DFT results

CaEu2AsCl3 (No. 123) / r2SCAN+rVV10 / mean atomic volume 28.7 Å³/atom
Ca(VxAl1−x)2O4 (x = 0.75) (No. 14), random substitutional alloy / r2SCAN+U / mean atomic volume 10.3 Å³/atom
AgCd2InS4 (No. 121) / r2SCAN meta-GGA / mean atomic volume 25.0 Å³/atom
V2Ni5Pt2 (No. 2) / r2SCAN meta-GGA / mean atomic volume 12.1 Å³/atom
CoAl6 (No. 63) / DFT (PBEsol) / mean atomic volume 14.8 Å³/atom
AgCuSc2Se4 (No. 82), at p = 4 GPa / DFT-LDA / mean atomic volume 23.1 Å³/atom
(NbxMo1−x)2O5 (x = 0.625) (No. 15), random substitutional alloy / r2SCAN meta-GGA / mean atomic volume 11.9 Å³/atom
ScNi9Al2 (No. 123) / r2SCAN meta-GGA / mean atomic volume 11.4 Å³/atom
PbZrO3 (No. 38) / r2SCANh / mean atomic volume 14.6 Å³/atom [experiment: volume 14.36 Å³/atom (diffraction)]
SrCrSnAs2 (Cmcm) / r2SCAN meta-GGA / mean atomic volume 25.4 Å³/atom
Ba2RuCuN (No. 123) / r2SCAN+rVV10 / mean atomic volume 24.3 Å³/atom
natrochalcite-type RbCu2H3Se2O10 / r2SCAN meta-GGA / mean atomic volume 11.9 Å³/atom
Mg7Al16SnGe8N32 (No. 121) / r2SCANh / mean atomic volume 11.1 Å³/atom
BaMoWO6 (No. 163) / r2SCAN meta-GGA / mean atomic volume 15.5 Å³/atom
MnGeN2 (No. 26) / r2SCAN meta-GGA / mean atomic volume 11.7 Å³/atom
NbW7 (No. 123), at p = 4 GPa / SevenNet-0 (machine-learned potential) / mean atomic volume 16.2 Å³/atom
Ba5Zn2(BO3)4F2 (No. 15) / r2SCAN meta-GGA / mean atomic volume 14.5 Å³/atom
Ga5AlSb6 (No. 156) / r2SCAN meta-GGA / mean atomic volume 28.9 Å³/atom
Ba2AgAuIn (No. 44), +2.4% uniaxial deformation along [010] / vdW-DF2 (remark: doubtful: it relaxed to a cell whose proportions differ from the given one's by over 8%) / mean atomic volume 36.0 Å³/atom
ordered InAs0.875Sb0.125 (No. 115), (001) plane strained biaxially by +1.2% / GFN1-xTB (tight binding) / mean atomic volume 29.0 Å³/atom
HfAu (No. 123) / MACE-MPA-0 (machine-learned potential) / mean atomic volume 19.4 Å³/atom
PbGeTe6 (No. 123) / r2SCAN meta-GGA / mean atomic volume 31.8 Å³/atom
beta-quartz SiO2, -0.8% uniaxial deformation along [0001] / DFT (PBEsol) / mean atomic volume 13.7 Å³/atom [experiment: unstrained SiO2 (P6222): volume 13.23 Å³/atom (diffraction)]
ZrMnZn11 (No. 12) / r2SCAN meta-GGA / mean atomic volume 14.7 Å³/atom
Mn3B4 (No. 71) / r2SCAN meta-GGA / mean atomic volume 8.1 Å³/atom [experiment: volume 8.24 Å³/atom (diffraction)]
SmTiO3 (No. 62) / r2SCAN+U / mean atomic volume 12.1 Å³/atom
SnV7(BO3)8 (No. 148) / r2SCAN+U / mean atomic volume 9.2 Å³/atom
YInTe3 (No. 70) / r2SCAN meta-GGA / mean atomic volume 35.5 Å³/atom
CdZn5Te6 (No. 160) / PET-OMat-S+D3(BJ) (machine-learned potential) / mean atomic volume 29.2 Å³/atom
Ni5Al7 (No. 38) / MACE-MPA-0 (machine-learned potential) / mean atomic volume 13.1 Å³/atom
Ag8InSn2 (No. 12) / TM / mean atomic volume 18.3 Å³/atom
Nb3FeRh2 (P4/mmm) / DFT (PBEsol) / mean atomic volume 14.8 Å³/atom